Calculated properties

tetragonal Cu<sub>3</sub>Au<sub>4</sub>Zn [I4/mmm, tetragonal] was studied in r2SCAN meta-GGA, where its energy above the hull (EAH) equals 1 meV/atom, its energy of cohesion equals 3.46 eV atom⁻¹, its DOS at E<sub>F</sub> equals 0.28 per eV per atom, its unrenormalized Sommerfeld coefficient γ<sub>0</sub> equals 5.36 mJ/(mol K²), its ρ equals 14.66 g/cm³ and its formation energy E<sub>f</sub> calculated with spin–orbit coupling (SOC) equals -0.115 eV atom⁻¹. Within r2SCAN meta-GGA, LaZn11 [I41/amd] is found to have an energy above the hull (EAH) of 0.0 meV/atom, an energy of cohesion of 1.94 eV atom⁻¹, a DOS at E<sub>F</sub> of 0.25 per eV per atom, an unrenormalized Sommerfeld coefficient γ<sub>0</sub> of 7.1 mJ/(mol K²) and a ρ of 7.54 g/cm³. Measurements on it find a Sommerfeld coefficient of 10.3 mJ/(mol K²) and a density of 7.27 g/cm³ (BaCd11 type, X-ray density, X-ray powder diffraction). hexagonal TiAuZn [P6<sub>3</sub>/mmc, hexagonal] was studied in r2SCAN meta-GGA, where its energy above the hull (EAH) equals 0.0 meV/atom, its energy of cohesion equals 3.59 eV atom⁻¹, its DOS at E<sub>F</sub> equals 0.52 per eV per atom, its unrenormalized Sommerfeld coefficient γ<sub>0</sub> equals 3.66 mJ/(mol K²), its ρ equals 10.85 g/cm³ and its formation energy E<sub>f</sub> calculated with spin–orbit coupling (SOC) equals -0.431 eV atom⁻¹. orthorhombic Dy<sub>3</sub>Ga<sub>5</sub> [Pnma, orthorhombic] was studied in r2SCAN meta-GGA, where its energy above the hull (EAH) equals 19 meV/atom, its DOS at E<sub>F</sub> equals 0.46 per eV per atom, its unrenormalized Sommerfeld coefficient γ<sub>0</sub> equals 8.56 mJ/(mol K²) and its ρ equals 8.34 g/cm³. CaPt5As2 [Immm] was studied in r2SCAN meta-GGA, where its energy above the hull (EAH) equals 116 meV/atom, its energy of cohesion equals 5.06 eV atom⁻¹, its DOS at E<sub>F</sub> equals 0.54 per eV per atom, its unrenormalized Sommerfeld coefficient γ<sub>0</sub> equals 10.24 mJ/(mol K²), its ρ equals 13.73 g/cm³ and its formation energy E<sub>f</sub> calculated with spin–orbit coupling (SOC) equals -0.500 eV atom⁻¹. Within r2SCAN meta-GGA, Pd2NbAl [P4/mmm] is found to have an energy above the hull (EAH) of 13 meV/atom, an energy of cohesion of 5.18 eV atom⁻¹, a DOS at E<sub>F</sub> of 0.58 per eV per atom, an unrenormalized Sommerfeld coefficient γ<sub>0</sub> of 5.48 mJ/(mol K²) and a ρ of 9.15 g/cm³. Within r2SCAN meta-GGA, monoclinic Ca<sub>3</sub>Mg<sub>7</sub>Ga<sub>4</sub> [C2/m, monoclinic] is found to have an energy above the hull (EAH) of 2 meV/atom, an energy of cohesion of 2.41 eV atom⁻¹, a DOS at E<sub>F</sub> of 0.42 per eV per atom, an unrenormalized Sommerfeld coefficient γ<sub>0</sub> of 13.7 mJ/(mol K²) and a ρ of 2.90 g/cm³. tetragonal Sc<sub>2</sub>MnAlC [P4/mmm, tetragonal] was studied in r2SCAN meta-GGA, where its energy above the hull (EAH) equals 4 meV/atom, its energy of cohesion equals 5.04 eV atom⁻¹, its DOS at E<sub>F</sub> equals 0.27 per eV per atom, its unrenormalized Sommerfeld coefficient γ<sub>0</sub> equals 3.20 mJ/(mol K²) and its ρ equals 3.80 g/cm³. Within r2SCAN meta-GGA, tetragonal Sc<sub>5</sub>Mg<sub>2</sub>RuRh<sub>2</sub> [P4/mbm, tetragonal] is found to have an energy above the hull (EAH) of 87 meV/atom, an energy of cohesion of 4.60 eV atom⁻¹, a DOS at E<sub>F</sub> of 0.60 per eV per atom, an unrenormalized Sommerfeld coefficient γ<sub>0</sub> of 14.3 mJ/(mol K²) and a ρ of 4.82 g/cm³. Within r2SCAN meta-GGA, tetragonal La<sub>2</sub>YRh<sub>4</sub>Sn<sub>3</sub> [P-4m2, tetragonal] is found to have an energy above the hull (EAH) of 52 meV/atom, an energy of cohesion of 5.19 eV atom⁻¹, a DOS at E<sub>F</sub> of 0.60 per eV per atom, an unrenormalized Sommerfeld coefficient γ<sub>0</sub> of 14.1 mJ/(mol K²), a ρ of 8.39 g/cm³ and a formation energy E<sub>f</sub> calculated with spin–orbit coupling (SOC) of -0.838 eV atom⁻¹. Within r²SCAN+U, trigonal Ba<sub>3</sub>YFe<sub>2</sub>O<sub>9</sub> [P-3m1, trigonal] is found to have an energy above the hull (EAH) of 50 meV/atom, a DOS at E<sub>F</sub> of 0.16 per eV per atom, an unrenormalized Sommerfeld coefficient γ<sub>0</sub> of 5.7 mJ/(mol K²) and a ρ of 6.21 g/cm³. Within r2SCAN meta-GGA, tetragonal Sr<sub>2</sub>ZnAl<sub>4</sub>Si<sub>3</sub> [P-4m2, tetragonal] is found to have an energy above the hull (EAH) of 88 meV/atom, an energy of cohesion of 3.61 eV atom⁻¹, a DOS at E<sub>F</sub> of 0.24 per eV per atom, an unrenormalized Sommerfeld coefficient γ<sub>0</sub> of 5.6 mJ/(mol K²) and a ρ of 3.49 g/cm³. Within r2SCAN meta-GGA, orthorhombic LaCu<sub>3</sub>Al<sub>5</sub> [Cmcm, orthorhombic] is found to have an energy above the hull (EAH) of 51 meV/atom, an energy of cohesion of 4.09 eV atom⁻¹, a DOS at E<sub>F</sub> of 0.21 per eV per atom, an unrenormalized Sommerfeld coefficient γ<sub>0</sub> of 4.41 mJ/(mol K²) and a ρ of 4.97 g/cm³. Within r²SCAN+rVV10, orthorhombic Cs<sub>2</sub>AgCrS<sub>4</sub> [Fddd, orthorhombic] is found to have an energy above the hull (EAH) of 70 meV/atom, an energy of cohesion of 3.51 eV atom⁻¹, a DOS at E<sub>F</sub> of 0.54 per eV per atom, an unrenormalized Sommerfeld coefficient γ<sub>0</sub> of 10.16 mJ/(mol K²) and a ρ of 3.92 g/cm³. orthorhombic CsCuAmSe<sub>3</sub> [Cmcm, orthorhombic] was studied in r²SCAN+rVV10, where its energy above the hull (EAH) equals 0.0 meV/atom, its energy of cohesion equals 3.89 eV atom⁻¹, its DOS at E<sub>F</sub> equals 0.38 per eV per atom, its unrenormalized Sommerfeld coefficient γ<sub>0</sub> equals 5.46 mJ/(mol K²), its ρ equals 6.46 g/cm³ and its formation energy E<sub>f</sub> calculated with spin–orbit coupling (SOC) equals -1.315 eV atom⁻¹. monoclinic MnTi<sub>2</sub>Se<sub>2</sub>S<sub>2</sub> [C2/m, monoclinic] was studied in r2SCAN meta-GGA, where its energy above the hull (EAH) equals 8 meV/atom, its energy of cohesion equals 4.74 eV atom⁻¹, its DOS at E<sub>F</sub> equals 0.23 per eV per atom, its unrenormalized Sommerfeld coefficient γ<sub>0</sub> equals 3.71 mJ/(mol K²) and its ρ equals 4.56 g/cm³. Within r2SCAN meta-GGA, tetragonal VCo<sub>2</sub>Ni [P4/mmm, tetragonal] is found to have an energy above the hull (EAH) of 21 meV/atom, an energy of cohesion of 4.80 eV atom⁻¹, a DOS at E<sub>F</sub> of 0.37 per eV per atom, an unrenormalized Sommerfeld coefficient γ<sub>0</sub> of 3.52 mJ/(mol K²) and a ρ of 8.68 g/cm³. tetragonal Mn<sub>2</sub>FeRh<sub>3</sub> [P4/mmm, tetragonal] was studied in r2SCAN meta-GGA, where its energy above the hull (EAH) equals 6 meV/atom, its energy of cohesion equals 4.95 eV atom⁻¹, its DOS at E<sub>F</sub> equals 0.64 per eV per atom, its unrenormalized Sommerfeld coefficient γ<sub>0</sub> equals 9.06 mJ/(mol K²) and its ρ equals 9.52 g/cm³. Rb2TaTe3O12 [R-3m] was studied in r2SCAN meta-GGA, where its energy above the hull (EAH) equals 19 meV/atom, its energy of cohesion equals 4.49 eV atom⁻¹, its DOS at E<sub>F</sub> equals 0.15 per eV per atom, its unrenormalized Sommerfeld coefficient γ<sub>0</sub> equals 6.3 mJ/(mol K²), its ρ equals 5.60 g/cm³ and its formation energy E<sub>f</sub> calculated with spin–orbit coupling (SOC) equals -1.678 eV atom⁻¹. tetragonal BiPuO<sub>4</sub> [I4<sub>1</sub>/amd, tetragonal] was studied in r2SCAN meta-GGA, where its energy above the hull (EAH) equals 33 meV/atom, its energy of cohesion equals 5.13 eV atom⁻¹, its DOS at E<sub>F</sub> equals 0.26 per eV per atom, its unrenormalized Sommerfeld coefficient γ<sub>0</sub> equals 3.66 mJ/(mol K²), its ρ equals 10.8 g/cm³ and its formation energy E<sub>f</sub> calculated with spin–orbit coupling (SOC) equals -2.264 eV atom⁻¹. Within r2SCAN meta-GGA, rhombohedral Ba<sub>2</sub>MgNiIn<sub>6</sub> [R-3m, rhombohedral] is found to have an energy above the hull (EAH) of 112 meV/atom, an energy of cohesion of 2.86 eV atom⁻¹, a DOS at E<sub>F</sub> of 0.40 per eV per atom, an unrenormalized Sommerfeld coefficient γ<sub>0</sub> of 9.4 mJ/(mol K²) and a ρ of 6.01 g/cm³. Within r2SCAN meta-GGA, monoclinic Mn<sub>2</sub>RhSe<sub>4</sub> [C2/m, monoclinic] is found to have an energy above the hull (EAH) of 76 meV/atom, an energy of cohesion of 3.83 eV atom⁻¹, a DOS at E<sub>F</sub> of 0.29 per eV per atom, an unrenormalized Sommerfeld coefficient γ<sub>0</sub> of 4.83 mJ/(mol K²) and a ρ of 6.45 g/cm³. Within r²SCAN+rVV10, PbSe2 [I4/mcm] is found to have an energy above the hull (EAH) of 30 meV/atom, an energy of cohesion of 3.25 eV atom⁻¹, a DOS at E<sub>F</sub> of 0.012 per eV per atom, an unrenormalized Sommerfeld coefficient γ<sub>0</sub> of 0.09 mJ/(mol K²), a ρ of 7.56 g/cm³ and a formation energy E<sub>f</sub> calculated with spin–orbit coupling (SOC) of -0.344 eV atom⁻¹. orthorhombic BaMg<sub>2</sub>In [Cmcm, orthorhombic] was studied in r2SCAN meta-GGA, where its energy above the hull (EAH) equals 58 meV/atom, its energy of cohesion equals 2.24 eV atom⁻¹, its DOS at E<sub>F</sub> equals 0.65 per eV per atom, its unrenormalized Sommerfeld coefficient γ<sub>0</sub> equals 6.12 mJ/(mol K²) and its ρ equals 3.87 g/cm³. Within r2SCAN meta-GGA, tetragonal La<sub>2</sub>AgAu<sub>4</sub>Ge<sub>3</sub> [P-4m2, tetragonal] is found to have an energy above the hull (EAH) of 35 meV/atom, an energy of cohesion of 4.21 eV atom⁻¹, a DOS at E<sub>F</sub> of 0.48 per eV per atom, an unrenormalized Sommerfeld coefficient γ<sub>0</sub> of 11.4 mJ/(mol K²), a ρ of 10.83 g/cm³ and a formation energy E<sub>f</sub> calculated with spin–orbit coupling (SOC) of -0.620 eV atom⁻¹. tetragonal Ir<sub>2</sub>HfIn [I4/mmm, tetragonal] was studied in r2SCAN meta-GGA, where its energy above the hull (EAH) equals 0.0 meV/atom, its energy of cohesion equals 6.51 eV atom⁻¹, its DOS at E<sub>F</sub> equals 0.21 per eV per atom, its unrenormalized Sommerfeld coefficient γ<sub>0</sub> equals 2.00 mJ/(mol K²), its ρ equals 16.7 g/cm³ and its formation energy E<sub>f</sub> calculated with spin–orbit coupling (SOC) equals -0.745 eV atom⁻¹. rhombohedral Ni<sub>3</sub>Pd<sub>3</sub>Pt [R-3, rhombohedral] was studied in r2SCAN meta-GGA, where its energy above the hull (EAH) equals 36 meV/atom, its energy of cohesion equals 4.58 eV atom⁻¹, its DOS at E<sub>F</sub> equals 0.94 per eV per atom, its unrenormalized Sommerfeld coefficient γ<sub>0</sub> equals 15.47 mJ/(mol K²), its ρ equals 12.29 g/cm³ and its formation energy E<sub>f</sub> calculated with spin–orbit coupling (SOC) equals -0.018 eV atom⁻¹. Within r2SCAN meta-GGA, hexagonal Ni<sub>3</sub>Cu [P-6m2, hexagonal] is found to have an energy above the hull (EAH) of 37 meV/atom, an energy of cohesion of 4.43 eV atom⁻¹, a DOS at E<sub>F</sub> of 0.85 per eV per atom, an unrenormalized Sommerfeld coefficient γ<sub>0</sub> of 8.04 mJ/(mol K²) and a ρ of 9.24 g/cm³. tetragonal RaMn<sub>2</sub>Am<sub>2</sub>O<sub>7</sub> [I4/mmm, tetragonal] was studied in r²SCAN+U, where its energy above the hull (EAH) equals 77 meV/atom, its DOS at E<sub>F</sub> equals 0.20 per eV per atom, its unrenormalized Sommerfeld coefficient γ<sub>0</sub> equals 5.8 mJ/(mol K²), its ρ equals 9.78 g/cm³ and its formation energy E<sub>f</sub> calculated with spin–orbit coupling (SOC) equals -2.728 eV atom⁻¹. Within r2SCAN meta-GGA, trigonal Nb<sub>3</sub>Fe<sub>8</sub>Al [P3m1, trigonal] is found to have an energy above the hull (EAH) of 42 meV/atom, an energy of cohesion of 5.09 eV atom⁻¹, a DOS at E<sub>F</sub> of 0.76 per eV per atom, an unrenormalized Sommerfeld coefficient γ<sub>0</sub> of 21.5 mJ/(mol K²) and a ρ of 7.79 g/cm³. Within r²SCAN+rVV10, monoclinic Pd<sub>2</sub>ZrTe<sub>3</sub> [P2<sub>1</sub>/m, monoclinic] is found to have an energy above the hull (EAH) of 50 meV/atom, an energy of cohesion of 4.40 eV atom⁻¹, a DOS at E<sub>F</sub> of 0.65 per eV per atom, an unrenormalized Sommerfeld coefficient γ<sub>0</sub> of 9.18 mJ/(mol K²), a ρ of 7.40 g/cm³ and a formation energy E<sub>f</sub> calculated with spin–orbit coupling (SOC) of -0.666 eV atom⁻¹. monoclinic Fe<sub>2</sub>Ni<sub>8</sub>Pd [C2/m, monoclinic] was studied in r2SCAN meta-GGA, where its energy above the hull (EAH) equals 60 meV/atom, its energy of cohesion equals 4.65 eV atom⁻¹, its DOS at E<sub>F</sub> equals 0.83 per eV per atom, its unrenormalized Sommerfeld coefficient γ<sub>0</sub> equals 21.6 mJ/(mol K²) and its ρ equals 9.25 g/cm³.